Calculated properties

Ho2ReC2 (Pnma); r2SCAN; Ho 5d partial density of states at the Fermi level per eV per Ho atom: 0.42; Re 5d partial density of states at the Fermi level per eV per Re atom: 0.46; C 2p partial density of states at the Fermi level per eV per C atom: 0.13
BiScO₃(010) [Cc]/InGaAs₂(112) [P-4m2] [zincblende (110)]; r2SCAN+rVV10; shortest distance across the interface: 1.83 Å
Ti₂Pt₈Si (Immm); r2SCAN; ΔEf: -0.81 eV atom⁻¹
ordered Mo₀.₅W₀.₅Se₃ (P4/n); r2SCAN; computed minimum direct band gap: 0.758 eV
ZrNb₂C₃ (C2/m); anisotropic Eliashberg theory in r2SCAN; superconducting transition temperature from anisotropic Eliashberg theory with the r2SCAN functional: 8.7 K
Sn₃O₄ (P2₁/c); r2SCAN+rVV10; ΔEf: -1.65 eV atom⁻¹
a-In₂₈.₆Sn₉.₅O₆₁.₉; r2SCAN+rVV10 (remark: a learned potential made the glass); k_min(300 K) in the Cahill-Pohl model: 0.88 W/(m K); Cahill-Pohl minimum thermal conductivity at high temperature: 0.97 W/(m K); longitudinal acoustic velocity: 4.84 km/s; transverse elastic wave velocity: 2.45 km/s
hexagonal VSi₂ (10-11) surface, terminated by half a plane of Si, with Si beneath; r2SCAN; half the trace of the surface stress tensor (tensile positive): 2.5 N/m
TiRhAu (C2/c), in the unit cell of TiRhCu; r2SCAN; lowest zone-center optical phonon frequency (negative if imaginary): 85.70 cm-1
In₈Rh(PF₆)₇F₆ (P1); HSE06; computed smallest direct gap: 1.97 eV
C₈H₈Cu₃I₃N₆S (P-1); r2SCAN + spin-orbit coupling; spin splitting of the valence band: 0.00 meV; valence-band spin-splitting coefficient α: 0.00 eV Å; conduction-electron spin splitting: 0.00 meV; linear spin-splitting coefficient of the conduction band: 0.00 eV Å
orthorhombic NdGaO₃; r2SCAN; frequency of the strongest IR mode: 281 cm-1; infrared intensity IIR of the strongest IR-active phonon: 489 km/mol; total IR intensity: 4169 km/mol; ωLO,max: 649 cm-1
Ba₁₀Ge₇O₃ (P-6m2); r2SCAN; CIELAB lightness L*: 64; a*: -5; b*: -2; chroma (C*ab): 6
cubic Laves phase GdFe₂; r2SCAN; theoretical density: 8.88 g/cm³
tetragonal LaC₂; HSE06; electronic DOS in a window of about ±0.2 eV centered on the Fermi energy: 0.270 states/eV per atom; mean Fermi velocity ⟨vF⟩: 9.044 10⁵ m/s
Ga₂AlP₂As (I-4m2), -0.75% biaxial strain parallel to (001); r2SCAN-L; elastic strain energy: 1.675 meV/atom; average in-plane stress (σxx + σyy)/2 (tensile > 0): -1.010 GPa
Y3PtSi3 (C2/m); r2SCAN; C44: 76.3 GPa; C55: 57.0 GPa; C66: 70.7 GPa; C15: 2.1 GPa; C25: 5.5 GPa; C35: 10.2 GPa
BaPt(CN)₄ (P4/mcc); rev-vdW-DF2; magnetic moment: 0.00 μB/atom
rock-salt CsF (Fm-3m), +2.25% biaxial strain in the (001) plane; r2SCAN; volume: 28.1 Å³ per atom [measured: unstrained CsF (Fm-3m): volume 27.11 Å³/atom (diffraction)]
Co₂N (Pnnm); r2SCAN; rms atomic displacement of cobalt per Cartesian direction at 298 K: 0.075 Å; rms atomic displacement of nitrogen per Cartesian direction at 298 K: 0.072 Å
Ta₂MnFe (P4/mmm); r2SCAN; magnetic moment: 0.22 μB/atom
Cs4Te3S3 (P21), (10-1) surface; r2SCAN+rVV10; E_surf: 0.26 J/m2
NaGe₃P₃ (Pmc2₁), evaluated at temperature T = 300 K; r2SCAN; v_median of heat carriers along the axis of largest κ: 2.3 km/s; median lifetime of heat-carrying phonons along the direction of highest thermal conductivity: 11 ps
ScIr₃B₄ (P6₃/m); r2SCAN + spin-orbit coupling (remark: The undoped crystal's own electrons and holes change the coefficient by 10 μV/K or more up to 10²¹ per cm³ at 300 K, up to 10²¹ at 600 K and up to 10²¹ at 900 K, and the second set's often at heavier doping and lower temperature too. Those values hang on the overlap, and on giving electrons and holes the same relaxation time. r2SCAN can close a real gap. HSE06 gives these bands no gap); intrinsic σ/τ at 300 K: 49 ×10¹⁸ per Ω m s; intrinsic σ/τ at 600 K: 51 ×10¹⁸ per Ω m s; intrinsic σ/τ at 900 K: 55 ×10¹⁸ per Ω m s